First-principles data

crystal  symmetry  case  method  volume [A^3/atom]  experiment
cubic GaAs  -  -  PBEsol  22.6  volume = 22.59 Å³/atom (diffraction)
KNaGdTaO₅  No. 129  -  r2SCAN  14.7  -
Cr-Fe-Ni compound CrFe₅Ni  No. 160  -  MACE-MPA-0 (machine-learned potential)  11.6  -
LuSeF  No. 187  -  r2SCAN+D3(BJ)  17.1  -
ZnPb3S3Se  Amm2  -  PBEsol  24.0  -
V-Cu compound V₇Cu  No. 229  -  PBEsol  12.7  -
Ru-Pt-Al compound RuPt₂Al₄  No. 166  +2% uniaxial deformation along [0001]  HSE06  15.1  -
SnPt₂S₂Se₄  No. 156  -  r2SCAN+D3(BJ)  21.8  -